Zr3GaC4 [Pm-3m] by linear response in PBEsol → electron-phonon coupling λ 0.61
triclinic Sr7V4Te12O41 [P-1, #2] by HSE06 → theoretical least direct gap 3.99 eV, theoretical band gap with spin-orbit coupling 4.00 eV, theoretical least direct gap with spin-orbit coupling 4.00 eV
Ca2MgAl3 [R-3m] by r²SCAN → plasma frequency 5.84 eV, rms Fermi velocity 7.83 ×10⁵ m/s, resistivity times mean free path 11.7 ×10⁻¹⁶ Ω m², lowest plasma frequency 4.81 eV, highest plasma frequency 6.29 eV, resistivity times mean free path along best axis 10.5 ×10⁻¹⁶ Ω m²
hexagonal NbNi3 [P63/mmc, #194], (0001) slab, 4.3 Å thin film by HSE06 (remark: doubtful: it includes the strain energy of another functional's geometry) → surface energy 2.14 J/m2
monoclinic Sr3Cu4Ag2 [C2/m, #12] by r²SCAN → mean Bader charge (Sr) 1.37 e, mean Bader charge (Cu) -0.61 e, mean Bader charge (Ag) -0.82 e
trigonal LiAgGeF6 [P-31c, #163] by r²SCAN → hole mass (in the ab plane) 7.1 m_e, hole mass (along c) 3.8 m_e
monoclinic Sc5HfN6 [C2/m, #12] by r²SCAN → energy of formation -2.20 eV/atom
Rb2AgVS4 [Fddd] by MS2 → lattice constant a 5.774 Å, lattice constant b 13.501 Å, lattice constant c 23.307 Å; vs experiment: a = 5.82, b = 13.359, c = 23.184 Å (diffraction, on the paper's own axes)
NaRhF6 [R-3], +1% biaxial strain in the (0001) plane by PBEsol → density of states within about 0.2 eV of the Fermi level 0.904 states/eV per atom, spin polarisation near the Fermi level -100 %, largest spin moment on one atom 1.191 μB, mean in-plane stress, positive in tension 0.079 GPa
hexagonal CoIn8 [P-62m, #189], (10-10) slab, 6.7 Å thin film by PBEsol → work function 4.32 eV
tetragonal NaCuZnSiS4 [I-4, #82] by HSE06 → theoretical band gap 3.11 eV
orthorhombic SrAgSi2 [Cmcm, #63] by r²SCAN → plasma frequency 3.95 eV, rms Fermi velocity 7.26 ×10⁵ m/s, resistivity times mean free path 24.0 ×10⁻¹⁶ Ω m², lowest plasma frequency 3.01 eV, highest plasma frequency 4.35 eV, resistivity times mean free path along best axis 19.5 ×10⁻¹⁶ Ω m²
orthorhombic Mn2Si [Pnma, #62] by r²SCAN → mean Bader basin volume (Mn) 11.3 Å³, mean Bader basin volume (Si) 14.6 Å³
monoclinic SrBiCuOSe2 [P21/m, #11] by r²SCAN → rms displacement along one axis at 298 K (Sr) 0.102 Å, rms displacement along one axis at 298 K (Bi) 0.105 Å, rms displacement along one axis at 298 K (Cu) 0.144 Å, rms displacement along one axis at 298 K (O) 0.101 Å, rms displacement along one axis at 298 K (Se) 0.106 Å
cubic TiRhAs [F-43m, #216] by LDA → elastic constant C44 77.63 GPa, Poisson's ratio (Hill average) 0.351, longitudinal speed of sound in a polycrystal 5.852 km/s, transverse speed of sound in a polycrystal 2.805 km/s, elastic Debye temperature 371.4 K
Ag2ZnGeTe3S [Cm], (11-1) surface by r²SCAN+rVV10 → surface semilocal electron affinity 4.87 eV, surface semilocal ionisation energy 5.00 eV